Simulation summary

| Crystal | Symmetry | Case | measured | Theory | Harmonic heat capacity at 298 K by a learned potential [J/(mol K)] |
|---|---|---|---|---|---|
| La1 Mg11 Zn1 | C2/m, no. 12 | element: La | - | a learned potential, harmonic, at constant volume, without any electrons' part, on a structure that the potential relaxed and DFT didn't | 306 |
| BaLaO2 | R-3m | - | - | PET-MAD, harmonic, at constant volume, on a structure that the potential relaxed and DFT didn't | 93.2 |
| F6 Sn1 Ti1 | P1, no. 1 | - | - | a learned potential, harmonic, at constant volume, on a structure that the potential relaxed and DFT didn't | 167.2 |
| Pd1 Se1 | R3̄m, no. 166 | - | - | PET-MAD, harmonic, at constant volume, on a structure that the potential relaxed and DFT didn't | 47.8 |
| Al1 Cu5 O4 | P3̄m1, no. 164 | - | - | PET-MAD, harmonic, at constant volume, on a structure that the potential relaxed and DFT didn't | 197 |
| Cu3 O4 P1 | P3̄m1, no. 164 | - | - | a learned potential, harmonic, at constant volume, without any electrons' part, on a structure that the potential relaxed and DFT didn't | 148.0 |
| Ag6 Ca3 Sn5 | Immm, no. 71 | element: Ca | - | a learned potential, harmonic, at constant volume, without any electrons' part, on a structure that the potential relaxed and DFT didn't | 340 |
| B3 Cu1 Nb5 | Cmcm, no. 63 | - | - | PET-MAD, harmonic, at constant volume, on a structure that the potential relaxed and DFT didn't | 183.6 |
| BaHf(BO3)2 | R-3 | - | - | a learned potential, harmonic, at constant volume, on a structure that the potential relaxed and DFT didn't | 162 |
| O1 Sc1 Zn1 | P3̄, no. 147 | - | - | PET-OMat, harmonic, at constant volume, on a structure that the potential relaxed and DFT didn't | 64.5 |
| B4 Co1 Fe3 | Pm, no. 6 | - | - | a learned potential, harmonic, at constant volume, on a structure that the potential relaxed and DFT didn't | 144.0 |
| Ba1 Se6 Sn1 Y2 | C2/m, no. 12 | - | - | PET-MAD, harmonic, at constant volume, on a structure that the potential relaxed and DFT didn't | 241 |
| F7 Ta1 Ti1 | C2/m, no. 12 | - | - | PET-OMat, harmonic, at constant volume, on a structure that the potential relaxed and DFT didn't | 186.3 |
| alpha-CdSO₄ | - | - | heat capacity 99.6 J/(mol K) (298.15 K, calorimetry) | a learned potential, harmonic, at constant volume, without any electrons' part, on a structure that the potential relaxed and DFT didn't | 98.4 |
| Ag3 Co3 Sb4 | Pm, no. 6 | - | - | PET-OMat, harmonic, at constant volume, on a structure that the potential relaxed and DFT didn't | 240 |
| O4 S1 Sr2 W1 | P1̄, no. 2 | - | - | PET-MAD, harmonic, at constant volume, on a structure that the potential relaxed and DFT didn't | 162.4 |
| Ca2PdZrO6 | P21/m | - | - | PET-MAD, harmonic, at constant volume, on a structure that the potential relaxed and DFT didn't | 193 |
| Al4 Bi4 Sc1 | P2₁/m, no. 11 | - | - | a learned potential, harmonic, at constant volume, without any electrons' part, on a structure that the potential relaxed and DFT didn't | 210.6 |
| Al4 B2 Mo2 Ru1 | Pmmn, no. 59 | - | - | a learned potential, harmonic, at constant volume, without any electrons' part, on a structure that the potential relaxed and DFT didn't | 178.2 |
| Ga2 Sn2 Ti1 | Pn3̄m, no. 224 | - | - | PET-MAD, harmonic, at constant volume, on a structure that the potential relaxed and DFT didn't | 118.0 |
| Cs1 Mn1 O4 V1 | R3̄, no. 148 | - | - | a learned potential, harmonic, at constant volume, on a structure that the potential relaxed and DFT didn't | 137.2 |
| Al1 C1 Mo1 Y1 | C2/c, no. 15 | - | - | PET-MAD, harmonic, at constant volume, on a structure that the potential relaxed and DFT didn't | 85.6 |
| As1 Ni3 Ti2 Zr1 | Pmm2, no. 25 | - | - | PET-OMat, harmonic, at constant volume, on a structure that the potential relaxed and DFT didn't | 162.4 |
| GaNbWO6 | P-1 | - | - | PET-MAD, harmonic, at constant volume, on a structure that the potential relaxed and DFT didn't | 168.3 |
| Ga5 Ge2 | C2/m, no. 12 | - | - | PET-MAD, harmonic, at constant volume, on a structure that the potential relaxed and DFT didn't | 165.2 |
| MgNpRuO6 | P-1 | - | - | PET-OMat, harmonic, at constant volume, on a structure that the potential relaxed and DFT didn't | 174.6 |
| spinel CdGa₂O₄ | Fd3̄m, no. 227 | - | heat capacity 138.5 J/(mol K) (298 K) | a learned potential, harmonic, at constant volume, without any electrons' part, on a structure that the potential relaxed and DFT didn't | 133.0 |
| Ga1 Sn5 Y2 | P4/mmm, no. 123 | element: Y | - | a learned potential, harmonic, at constant volume, without any electrons' part, on a structure that the potential relaxed and DFT didn't | 195.2 |
| Ge1 In1 Ni1 | P4/nmm, no. 129 | - | - | PET-MAD, harmonic, at constant volume, on a structure that the potential relaxed and DFT didn't | 71.4 |
| Nb3 S2 | I4/mmm, no. 139 | - | - | a learned potential, harmonic, at constant volume, without any electrons' part, on a structure that the potential relaxed and DFT didn't | 113.0 |
| NiGe4 | P-3m1 | - | - | PET-MAD, harmonic, at constant volume, on a structure that the potential relaxed and DFT didn't | 117.0 |
| Gd2 O5 Ta1 | C2/m, no. 12 | - | - | PET-OMat, harmonic, at constant volume, on a structure that the potential relaxed and DFT didn't | 163.2 |